Computed values

Q: What does HSE06+D3(BJ) give for Mo4ReS9Te in #8 (biaxially strained by -1.6% in the (001) plane) (remark: doubtful: the cells may be in different spin or electronic states, so their differences needn't come from the stated change)?
A: The magnetic moment is 0.04 μB/atom.

Task: estimate the r2SCAN+rVV10 with HSE06 band edges result for hexagonal MoTe2(0001) covered by trigonal Hf2N2S(0001).
Answer: valence offset (film less substrate) -0.08 eV and conduction offset (film less substrate) 0.46 eV

Task: estimate the HSE06 with spin–orbit coupling result for valence-band holes in LiP5 in #33.
Answer: highest power factor over relaxation time (300 K) 12 ×10¹⁰ W/(m K² s), highest power factor over relaxation time (600 K) 25 ×10¹⁰ W/(m K² s) and highest power factor over relaxation time (900 K) 35 ×10¹⁰ W/(m K² s)

Task: estimate the DFT-r2SCAN result for Zr2CuAs3 in #115.
Answer: colour CIELAB (L*) 74, colour CIELAB (a*) 1, colour CIELAB (b*) 10 and colour CIELAB (C*) 10

Task: estimate the DFT-r2SCAN result for Sc3Rh3GeAs2 in #189.
Answer: wavelength (dip in reflectance) 620 nm and reflectance (dip in reflectance) 42 %

Task: estimate the PET-OMat-S+D3(BJ) (machine-learned potential) result for MgHg2ZnTe4 in #156.
Answer: bulk modulus 40 GPa

Task: estimate the PBEsol+SOC result for MnGa2 in #139.
Answer: density of states within about 0.2 eV of the Fermi level 0.482 states/eV per atom, largest spin moment on one atom 1.005 μB and largest orbital moment on one atom, in size 0.020 μB

Task: estimate the r2SCAN with spin–orbit coupling result for FeNi in C2/m.
Answer: orbital moments (spins along b, Ni) 0.047 μB

Q: What does GW (G0W0 from PBEsol) give for GeBi4Te7 in P-3m1 (-1.6% uniaxial strain along [11-20])?
A: The calculated band gap is 0.81 eV.
In the lab, unstrained GeBi4Te7 (P-3m1) shows a band gap of 0.21 eV (electrical resistivity).

Q: What does DFT-r2SCAN give for LaYPd6 in P4/mmm?
A: The interband ε2 (3 eV) is 21 and the interband ε2 (5 eV) is 11.

Task: estimate the r2SCAN+U result for MnCO3 in P2/c (at 300 K).
Answer: frequency below which heat is carried in 100 nm grains (50%) 91 cm-1 and frequency below which heat is carried in 100 nm grains (90%) 239 cm-1

Q: What does DFT-r2SCAN give for Zn2SbTe in P-6m2?
A: The formation energy is 0.00 eV/atom.

Task: estimate the r2SCAN with spin–orbit coupling result for Cr2CoB2 in #71.
Answer: orbital moments (spins along a, Cr) -0.003 μB

Q: What does DFT-r2SCAN give for SrLa2YS4 in #10?
A: The permittivity at 633 nm (ε1) is -1.2 and the permittivity at 633 nm (ε2) is 2.2.

Task: estimate the DFT-r2SCAN result for UNi2Si2 in #139.
Answer: density 9.15 g/cm³, energy above competing phases -87 meV/atom, cohesive energy 5.52 eV/atom and states at Fermi level 0.56 per eV per atom

Q: What does DFT-r2SCAN give for La3Ni2Au4 in #12?
A: The interband ε2 (0.5 eV) is 54, the interband ε2 (0.75 eV) is 40, the interband ε2 (1 eV) is 29, the interband ε2 (1.25 eV) is 25, the interband ε2 (1.5 eV) is 22 and the interband ε2 (2 eV) is 15.

Q: What does DFT-HSE06 give for In4AuSb5 in Imm2 (on the lattice of In4GaSb5)?
A: The calculated band gap is 0.00 eV.

Task: estimate the DFT-HSE06 result for Ca2Mg2AlON3 in P3m1.
Answer: calculated least direct gap 2.30 eV, density 3.07 g/cm³ and energy above competing phases 122 meV/atom

Q: What does DFT-r2SCAN give for Co3Si in #194 (spin-paired calculation)?
A: The volume is 10.1 Å³/atom.

Task: estimate the DFT-r2SCAN result for BaSrCu2O4 in #38.
Answer: vibrational free energy (50 K) 49 meV/atom, vibrational free energy (100 K) 46 meV/atom, vibrational free energy (200 K) 33 meV/atom, vibrational free energy (298 K) 10 meV/atom, vibrational free energy (600 K) -98 meV/atom and vibrational free energy (1000 K) -299 meV/atom

Task: estimate the r2SCAN+rVV10 result for zirconium tritelluride in #11.
Answer: magnetic moment 0.00 μB/atom

Task: estimate the r2SCAN+U shifted to the HSE06 gap result for NaMgUCl6 in #163.
Answer: refractive index at long wavelengths 1.73, electronic permittivity 2.98, refractive index at 589 nm 1.77, birefringence at long wavelengths 0.037, birefringence at 589 nm 0.042 and Abbe number 22

Q: What does DFT-r2SCAN give for Ba3Sb2O6 in C2/m?
A: The energy above hull is 94 meV/atom, the cohesive energy is 4.87 eV/atom, the density is 6.05 g/cm³ and the formation energy with spin-orbit coupling is -2.300 eV/atom.

Q: What does DFT-r2SCAN give for CaYPt2 in #123?
A: The states at Fermi level with spin-orbit coupling is 0.41 per eV per atom and the cohesive energy with spin-orbit coupling is 5.21 eV/atom.

Task: estimate the DFT-r2SCAN result for a-Al–O (40 at.% Al and 60 at.% O) (remark: a learned potential made the glass).
Answer: calculated gap with tail states 4.36 eV

Q: What does DFT-r2SCAN give for MgNpRuO6 in #163?
A: The density is 7.35 g/cm³, the energy above competing phases is 66 meV/atom and the cohesive energy is 5.62 eV/atom.

Task: estimate the r2SCAN+rVV10 result for Pt(001) on BaF2(111) (fluorite structure) (remark: this method failed a lab check: a work of adhesion's change between two substrates).
Answer: work of separation 0.62 J/m², work of adhesion (at most twice the metal's surface energy) 0.62 J/m² and contact angle 139 degrees

Task: estimate the DFT-r2SCAN result for Sc2Zn3Ga3 in Pmmm.
Answer: states at the Fermi level 0.38 per eV per atom

Q: What does r2SCAN+rVV10 give for CuNpCl6 in #12?
A: The volume is 25.6 Å³/atom.

Q: What does DFT-r2SCAN give for GdCuO2 in R-3m (at 300 K)?
A: The lattice thermal conductivity (a) is 16 W/(m K), the lattice thermal conductivity (b) is 16 W/(m K) and the lattice thermal conductivity (c) is 18 W/(m K).

Task: estimate the r2SCAN+rVV10 result for Sc5HfSb6 in C2/m.
Answer: permittivity at 633 nm (ε1) 9.5 and permittivity at 633 nm (ε2) 16

Task: estimate the HSE06 with spin–orbit coupling result for CaCuP in #194.
Answer: electron mass in the lightest direction 0.69 m_e, electron mass in the heaviest direction 0.75 m_e, electron density of states mass 2.5 m_e, effective density of conduction states at 300 K 9.9e+19 per cm³, hole mass 0.23 m_e and hole mass in the lightest direction 0.17 m_e
Experimentally, CaCuP (P63/mmc) has a hole mass of 0.44 m_e (film).